Computed values

Within DFT-r2SCAN, Mg14ZnFeO16 [P4/mmm] is found to have a mean local plus induced spin moment per Fe atom of 3.94 μB.
Within r2SCAN+U+rVV10, RbMnSn2Br8 [P-1] is found to have a main component V_zz of the EFG tensor at Rb of 2.66 ×10²¹ V/m², a Rb quadrupolar asymmetry parameter η_Q of 0.44, a magnitude of the Rb quadrupole coupling constant of 8.58 MHz, a highest ν_NQR(Rb) of 4.43 MHz, a main component V_zz of the EFG tensor at Mn of -3.39 ×10²¹ V/m² and a Mn quadrupolar asymmetry parameter η_Q of 0.35.
Within DFT-r2SCAN, Mg4GeN4 [P-1] is found to have an atomic volume of 11.5 A^3/atom.
Sb2Se2S [R3m] was studied in r2SCAN+SOC (remark: The undoped crystal's own electrons and holes change the coefficient by 10 μV/K or more up to 10¹⁸ per cm³ at 600 K and up to 10¹⁹ at 900 K, and the second set's often at heavier doping and lower temperature too. Those values hang on the gap, and on giving electrons and holes the same relaxation time. r2SCAN usually makes a gap too narrow. HSE06 gives these bands a gap of 0.55 eV), where its Seebeck coefficient S (undoped, DOS scattering, 300 K) equals -522 μV K⁻¹, its Seebeck coefficient S (undoped, DOS scattering, 600 K) equals -320 μV K⁻¹ and its Seebeck coefficient S (undoped, DOS scattering, 900 K) equals -224 μV K⁻¹.
Within TASK, Zn2SCl2 [P-3m1] is found to have a calculated lowest direct bandgap of 3.331 eV.
MgPtZn2 [I4/mmm] was studied in DFT-r2SCAN, where its resistivity–mean free path product along the worst axis equals 16.0 ×10⁻¹⁶ Ω m².
Within r2SCAN+rVV10, non-crystalline In2O3-ZnO (49.6 mol% ZnO, balance In2O3) (remark: a learned potential made the glass) is found to have an average Born effective charge of In of 3.21 e, an average Born effective charge of O of -2.13 e and an average Born effective charge of Zn of 2.14 e.
Within DFT-r2SCAN, ordered Ga0.5Al0.5P [C2/m] is found to have a minimum optical phonon frequency ω_min at the Γ point (imaginary modes negative) of 80.00 cm^-1.
palladium dioxide [P63mc] (evaluated at temperature T = 600 K) was studied in r2SCAN+rVV10, where its median group velocity v_g of the heat carriers in the most thermally resistive direction equals 1.0 km/s and its median lifetime of heat-carrying phonons along the direction of lowest thermal conductivity equals 18 ps.
Within r2SCAN+SOC, holes in Ba2TeSe2 [I4/mmm] is found to have a thermoelectric power at 900 K and a carrier density of 1e+18 cm⁻³ of 731 μV K⁻¹, a thermoelectric power at 900 K and a carrier density of 1e+19 cm⁻³ of 534 μV K⁻¹, a thermoelectric power at 900 K and a carrier density of 1e+20 cm⁻³ of 336 μV K⁻¹ and a thermoelectric power at 900 K and a carrier density of 1e+21 cm⁻³ of 141 μV K⁻¹.
TmBi2O4Cl [P4/mmm] was studied in optB86b-vdW, where its atomic volume equals 16.4 A^3/atom. In experiments on it, the volume is 16.29 Å³/atom (diffraction).
non-crystalline Se38Ge31Sb31 was studied in r2SCAN+rVV10 (remark: a learned potential made the glass), where its volumetric mass density equals 5.19 g/cm3.
Within r2SCAN+rVV10, Y4AsTe3 [I4/mmm] is found to have a wavelength at the reflectance minimum of 600 nm and a reflectivity at the dip of 12 %.
Within DFT-r2SCAN, a-W62Si38 (remark: a learned potential made the glass) is found to have a harmonic c_V at 100 K of 0.111 J/g·K, a harmonic c_V at 150 K of 0.143 J/g·K, a harmonic c_V at 200 K of 0.162 J/g·K, a harmonic c_V at 250 K of 0.174 J/g·K, a harmonic c_V at room temperature of 0.181 J/g·K and a harmonic c_V at 400 K of 0.189 J/g·K.
rutile molybdenum dioxide ([110], [001] shear strain component = +3.6%) was studied in DFT-HSE06, where its total magnetic moment per atom equals 0.67 μB per atom.
Antisite Se on the S sublattice in Bi2Se2S [R3m] (Δμ at the growth limit of lowest defect ΔH_f) was studied in r2SCAN+rVV10 with HSE06 band edges (remark: further charges may be stable; Its formation energy is below zero at every Fermi level, so either the crystal takes up this defect in bulk, or a competing phase that would limit it isn't listed), where its formation energy ΔE_f with the Fermi level at the center of the bandgap equals -0.11 eV.
Pt5AgP [P4/mmm] was studied in DFT-r2SCAN, where its mean net atomic charge of Pt from Bader analysis equals -0.15 e, its mean net atomic charge of Ag from Bader analysis equals 0.34 e and its mean net atomic charge of P from Bader analysis equals 0.39 e.
Within r2SCAN+rVV10 with HSE06 band edges, antisite Hg on the Mg sublattice in ordered Mg0.75Hg0.25Se [Pmn21] (lattice site 2a (0 0.17 0), growth environment most favourable for its incorporation) is found to have a formation energy (charge +2, Fermi level at VBM) of 0.52 eV, a formation energy (charge +1, Fermi level at VBM) of -0.04 eV and a formation energy (charge 0, Fermi level at VBM) of 0.11 eV.
K3Mn2Cl7 [I4/mmm] was studied in r2SCAN+U+rVV10, where its modulus of rigidity equals 13.4 GPa, its Young's modulus equals 35.0 GPa, its transverse contraction ratio equals 0.30, its crystal density equals 2.50 g/cm3, its bulk modulus of elasticity equals 29.4 GPa and its universal anisotropy index (5G_V/G_R + K_V/K_R − 6) equals 0.58. Experiment gives it a density of 2.45 g/cm³ (K3Mn2Cl7 type, tetragonal, pycnometry).
MnPaSi2O8 [I-4m2] was studied in r2SCAN+U, where its calculated band gap with SOC equals 0.00 eV.
Cu2NiGeO4 [P2/m] was studied in r2SCAN+U, where its Ge 4p PDOS per atom integrated over occupied states equals 0.9, its occupied Ge 4p band center relative to the valence band maximum equals -6.93 eV, its O 2p PDOS per atom integrated over occupied states equals 5.1 and its occupied O 2p band center relative to the valence band maximum equals -5.16 eV.
Fe5Rh [Cmmm] was studied in DFT-r2SCAN, where its μ_Rh equals 0.93 μB.
non-crystalline SiO2-B2O3-K2O (molar ratio 71:24.5:4.5) was studied in DFT-r2SCAN (remark: a learned potential made the glass), where its static relative permittivity equals 4.202.
Within PET-OMAD-S (machine-learned potential), Li2MoO4 [Fd-3m] is found to have an atomic volume of 10.6 A^3/atom. As measured, Li2MoO4 (R-3) has a volume of 13.49 Å³/atom (150 K, diffraction).